DFT results

DFT (PBE) run on rhombohedral Rh3 Si1 U2 in No. 166 finished: calculated density = 13.32 g/cc, E_hull (compound itself excluded from the hull) = -82 meV atom⁻¹, E_coh = 6.45 eV/atom, electronic DOS g(EF) = 1.29 per eV per atom
DFT (r2SCAN) run on chalcopyrite CuBS2 finished: calculated density = 4.09 g/cc, E_coh = 4.44 eV/atom
DFT (r2SCAN) run on AlB2-type magnesium diboride in No. 191 finished: ρel-ph (T = 300 K, lowest-resistivity direction) = 6.28 μΩ cm, electrical resistivity anisotropy ratio (max/min) = 1.04, Ziman resistivity ρe-ph at T = 77 K (r²SCAN) = 0.08 μΩ cm, phonon-limited temperature coefficient of resistivity α (r2SCAN, 300 K) = 0.64 % per K, electron transport lifetime τtr at 300 K (Drude model, r2SCAN) = 15.1 fs, Drude plasma frequency calculated with r2SCAN = 7.10 eV; vs measured: plasma energy 6.3 eV (roughly, along c, from the spectral weight below 1.7 eV, at room temperature, by ellipsometry and reflectivity, on a single crystal)
DFT (r2SCAN) run on orthorhombic C2 Co16 Ga3 Ge4 Ti8 in No. 69 finished: calculated density = 7.88 g/cc, E_hull (compound itself excluded from the hull) = 93 meV atom⁻¹, E_coh = 5.02 eV/atom, electronic DOS g(EF) = 0.27 per eV per atom
DFT (PBE) run on tetragonal KLuF4 (potassium lutetium tetrafluoride) in No. 88 finished: V/N = 15.8 Å³ per atom
PET-MAD-S 1.6 (machine-learned potential) run on zinc-blende cadmium sulphide, -1.2% biaxial strain in the (001) plane finished: V/N = 25.2 Å³ per atom; vs measured: unstrained CdS (F-43m): volume 24.81 Å³/atom (diffraction)
r²SCAN+U run on Fe2Ti2O7 in Cm finished: V/N = 11.4 Å³ per atom
DFT (PBE) run on CaF2-type PtGa2, +3.38% shear strain between [110] and [001] finished: min. optical phonon freq. at Γ (imag. as negative) = 151.9 1/cm
DFT (r2SCAN) run on LiNi8 in I4/mmm finished: E_hull (compound itself excluded from the hull) = 36 meV atom⁻¹, electronic DOS g(EF) = 1.24 per eV per atom
r²SCAN+rVV10 run on WTe2 in Pmn21, sheet, 3 layers finished: cleaving energy = 0.35 J/m2
DFT (PBEsol) run on zinc-blende BeSe in F-43m, at 3 GPa finished: V/N = 16.4 Å³ per atom
hybrid DFT (HSE06) run on monoclinic Be1 F1 O3 P1 in No. 12 finished: calculated smallest direct band-gap energy Eg,dir = 8.35 eV
r²SCAN+rVV10 run on monoclinic Cs2 S1 Se1 Te1 in No. 8 finished: net spin moment = 0.00 μ_B/atom
DFT (PBEsol) run on BN, sheet, +0.75% biaxial strain in its plane finished: ionization energy = 5.93 eV
DFT (PBE) run on rock-salt LiBr in Fm-3m finished: V/N = 20.9 Å³ per atom; vs measured: volume 20.81 Å³/atom (diffraction)
DFT (PBE) run on orthorhombic Al4 Ni1 Sc1 in No. 63 finished: enthalpy of formation = -0.50 eV/atom
DFT (PBE) run on NaCl-type hafnium carbide, at 8 GPa finished: electronic DOS in a window of about ±0.2 eV centered on the Fermi energy = 0.140 states/eV per atom
WC run on Sc4AgRh3 in Im-3m finished: electronic DOS in a window of about ±0.4 eV centered on the Fermi energy = 0.607 states/eV per atom
r²SCAN run on GeO2 doped to 10^18.3 cm⁻³ with aluminum and grown at 700 °C in 10^−0.5 bar of hydrogen with the anion chemical potential a fraction 0.3 of the way from the anion-poor to the anion-rich limit (remark: hydrogen from H2 or its compound with the anion, whichever gives it the lower chemical potential) finished: EF(300 K) = 0.201 eV, acceptor transition level relative to the VBM = 0.112 eV, log10 of the solubility limit in cm⁻³ = 18.11, dopant chemical potential relative to saturation = 0.0647 eV
DFT (PBEsol) run on tetragonal ordered CdSe0.25Te0.75 in No. 115 (remark: doubtful) finished: V/N = 32.6 Å³ per atom
r²SCAN+rVV10 run on NaC2N3 in Pnma finished: calculated density = 1.81 g/cc, E_hull (compound itself excluded from the hull) = 154 meV atom⁻¹, E_coh = 5.27 eV/atom
DFT (r2SCAN) run on orthorhombic Co1 Fe1 Lu1 in No. 74 finished: calculated density = 10.52 g/cc, E_hull (compound itself excluded from the hull) = -5 meV atom⁻¹, E_coh = 4.76 eV/atom, electronic DOS g(EF) = 0.49 per eV per atom
Stillinger-Weber (force field) run on zinc-blende ZnS, +2.4% biaxial strain in the (001) plane, other dimensions held finished: elastic strain energy = 10.68 meV atom⁻¹, half-trace of the in-plane stress tensor (compression negative) = 3.470 GPa
DFT (r2SCAN) run on tetragonal ZrSiO4 (zirconium silicate) in No. 141, temperature: 300, grain: 20 finished: four-phonon contribution to the total scattering rate of heat-carrying phonons at 300 K (BTE, r2SCAN) = 4 %, r2SCAN BTE mean free path Λ50 at 50% thermal conductivity accumulation at 300 K = 54.5 nm
hybrid DFT (HSE06) run on monoclinic RbGeBr3 (rubidium germanium bromide) in No. 9 finished: calculated smallest direct band-gap energy Eg,dir = 2.02 eV
DFT (r2SCAN) run on orthorhombic C2 Cr1 La1 in No. 62 finished: RMS Fermi velocity vF,rms = 3.05 10⁵ m/s
GLLB-SC run on cubic Mg1 O4 Sr3 in No. 221 finished: calculated E_gap = 5.45 eV
DFT (r2SCAN) run on post-perovskite sodium magnesium fluoride finished: total (electronic + ionic) dielectric constant = 6.0
DFT (r2SCAN) run on tetragonal Al11 Zr4 in No. 139 finished: calculated density = 4.07 g/cc, E_hull (compound itself excluded from the hull) = 76 meV atom⁻¹, E_coh = 4.62 eV/atom, electronic DOS g(EF) = 0.26 per eV per atom
DFT (r2SCAN) run on GaAl2Sb2As in I-4m2 finished: calculated E_gap = 0.82 eV
DFT (r2SCAN) run on orthorhombic B3 Ca3 La1 O9 in No. 40 finished: V/N = 12.8 Å³ per atom
DFT (r2SCAN) run on cubic Hf1 Rh3 in No. 221 finished: calculated density = 13.47 g/cc, E_hull (compound itself excluded from the hull) = -94 meV atom⁻¹, E_coh = 6.45 eV/atom, electronic DOS g(EF) = 0.80 per eV per atom